Calculated properties

According to r2SCAN with HSE06 band edges, Ir on Ta's site in B-Ta2O5 (space group C2/c) (in the growth that favours it most) has a formation energy with Fermi level at valence band top (charge 0) of 1.75 eV, a formation energy with Fermi level at valence band top (charge -1) of 4.07 eV and a formation energy with Fermi level at valence band top (charge -2) of 6.84 eV.

According to GGA-PBEsol, the Ti-W-Al compound TiWAl (space group I4mm) has a lowest optical phonon at the zone centre (negative if imaginary) of 200.9 cm⁻¹.

At the GGA-PBEsol level, ZrSiCSn (space group P3m1) shows a lowest optical phonon at the zone centre (negative if imaginary) of 36.11 cm⁻¹.

At the r2SCAN with HSE06 band edges level, N on O's site in Si5O(PO4)6 (space group R-3) (site 18f at 0.02 0.82 0.41) shows an emission width at 300 K (electron capture at charge 0) of 0.94 eV.

At the HSE level, Mg on B's site next to a vacancy of N in BN (space group F-43m) (remark: another spin is within 0.1 eV) shows a net spin moment (charge -2) of 0 μB.

According to r2SCAN+rVV10, Ba2La4As3N2 (space group I4/mmm) has a theoretical band gap of 0.0 eV.

At the r²SCAN level, K2LiAlH6 (space group R-3m) shows a rms displacement at 298 K (H, c) of 0.163 Å and a rms displacement at 298 K (H, perpendicular to c) of 0.164 Å.

At the r2SCAN+rVV10 level, indium bismuthide (InBi) (space group P4/nmm) shows a plasma frequency of 3.52 eV, a rms Fermi velocity of 7.76 ×10⁵ m/s, a resistivity times mean free path of 32.8 ×10⁻¹⁶ Ω m², a lowest plasma frequency of 2.87 eV, a highest plasma frequency of 3.80 eV and a resistivity times mean free path along best axis of 29.6 ×10⁻¹⁶ Ω m².

At the r²SCAN level, GeIr2O6 (space group Pbcn) shows a largest atomic moment of 0.25 μB, a magnetisation of 0.00 T, a size of the spin polarisation at Fermi level of 0.00 % and a lead of parallel spins over the best other order of -10 meV per magnetic atom.

At the r2SCAN+rVV10 level, SrLaGaS4 (space group P21/m) shows a gap slope with pressure of -83.7 meV/GPa, a theoretical gap slope with log volume of 3.88 eV, a theoretical least direct gap slope with log volume of 4.04 eV and a hydrostatic bulk modulus of 46.4 GPa.

According to r²SCAN, Fe4Ni15Rh (space group P4/mmm) has a resistivity times mean free path along worst axis of 12.8 ×10⁻¹⁶ Ω m² and a spin polarisation of current of 69 %.

At the PBEsol+SOC level, the Cr-Ir compound CrIr3 (space group R-3m) shows a density of states within about 0.4 eV of the Fermi level of 0.797 states/eV per atom, a largest spin moment on one atom of 1.661 μB and a largest orbital moment on one atom, in size of 0.046 μB.

According to r²SCAN, the Ca-Ag-Ga compound Ca3Ag2Ga (space group P4/mmm) has a formation energy of -0.3 eV per atom.

At the vdW-DF2 level, tantalum trichloride (TaCl3) (space group C2/m) shows a volume of 25 Å³ per atom. In the lab, TaCl3 (Fd-3m) shows a volume of 41.17 Å³/atom (diffraction).

According to r2SCAN+rVV10, Cu2MoTe4 (copper molybdenum telluride) (space group I-42m) has a bulk over shear modulus of 1.50, a longitudinal sound speed of 2.84 km/s, a transverse sound speed of 1.68 km/s, a mean sound speed of 1.87 km/s, a Debye temperature of 184 K and a minimum lattice thermal conductivity of 0.38 W/(m K).

At the r²SCAN level, LiEu3O4 (lithium europium oxide) (space group Pnma) shows a permittivity at 633 nm (ε1) of 3.9 and a permittivity at 633 nm (ε2) of 2.4.

According to r²SCAN, Rb3MoH7 (rubidium molybdenum hydride) (space group Fmm2) has a hole mass (along b) of 21 m_e and a hole mass (along a) of 22 m_e.

According to r2SCAN+rVV10, K4Sr2SiP4 (space group Cc) has a distance to the next valence band of 0.01 eV.

According to r²SCAN, CaMnGe3 (calcium manganese germanide) (space group P6_3/mmc) has a magnetisation of 0.32 T and a spin polarisation at Fermi level of 36 %.

According to r2SCAN+rVV10, the Ba-Rh-Cu compound Ba2RhCu (space group P6_3/mmc) has a mean interband ε2 from 800 to 2500 nm of 24.

At the HSE level, the (10-1) surface of LaCuW2O8 (space group P-1) (ending in O over O, from the bulk band edges) shows a surface ionization energy of 6.4 eV.

At the GGA-PBEsol level, GeSe2 (space group P41212) (+1.5% shear strain between [100] and [001]) shows an electron effective mass of 0.56 electron masses.

At the r2SCAN+rVV10 level, P-3m1 Ti2O(01-11) on P41212 MgAs4(100), fit 2 shows a shortest distance across of 2.37 Å and an interface dipole of -0.852 eV.

According to r²SCAN, LaNi9Si3 (lanthanum nickel silicide) (space group C2/m) has a width of hyperbolic range of 0.00 eV and a mean interband ε2 from 800 to 2500 nm of 49.

At the GGA-PBEsol level, ordered CaBiO2I0.5Br0.5 (space group Pm) shows a volume of 20 Å³ per atom.

At the r²SCAN level, the La-Ru-Ga compound La5RuGa2 (space group Pbam) shows a mean Bader basin volume (La) of 26.7 Å³, a mean Bader basin volume (Ru) of 32.5 Å³ and a mean Bader basin volume (Ga) of 34.6 Å³.

According to HSE, the (001) surface of Be2SnSiP4 (space group I-4) (ending in half a plane of BeSn over 2 P, from the bulk band edges) has a surface electron affinity of 3.6 eV.

According to r²SCAN, a (011)-oriented surface of Y-Pt-Zn compound YPtZn (space group Pnma) (remark: on (011), C next to Y, H to Pt and Y) has a barrier to splitting gaseous CH4 in r2SCAN of 0.681 eV, a barrier to splitting adsorbed CH4 in r2SCAN of 0.90 eV, a transition-state energy for splitting CH4 in r2SCAN of 0.68 eV and an energy of CH4's fragments side by side in r2SCAN of -0.15 eV.

At the r²SCAN level, Lu4GeAs3 (space group Pm-3m) shows a spin polarisation of the current, negative for the minority spin of 0.00 %, a lowest plasma frequency of any direction of 3.53 eV, a highest plasma frequency of any direction of 3.53 eV, a resistivity times mean free path of 26.8 10⁻¹⁶ Ω m², a resistivity times mean free path, along the best axis of 26.8 10⁻¹⁶ Ω m² and a resistivity times mean free path, along the worst axis of 26.8 10⁻¹⁶ Ω m².

According to r2SCAN+rVV10 shifted to the HSE06 gap, BaWS4 (barium tungsten sulfide) (space group I4_1/a) has a refractive index at long wavelengths of 2.49, an electronic permittivity of 6.22, a refractive index at 589 nm of 2.82, a birefringence at long wavelengths of 0.028, a birefringence at 589 nm of 0.023 and an onset of direct absorption at 1 per μm of 2.35 eV.

At the r²SCAN level, ordered AlP0.75As0.25 (space group Amm2) ((010) in-plane biaxial strain of -4.5%) shows a lowest optical phonon at the zone centre (negative if imaginary) of 86.95 cm⁻¹, a mean lattice thermal conductivity at 300 K of 56.55 W/(m K) and a mean lattice thermal conductivity at 300 K with a single isotope of each element of 56.55 W/(m K).

According to r²SCAN, Ta2Nb5Co6 (space group R-3m) has a magnetic moment of 0.0 μB per atom.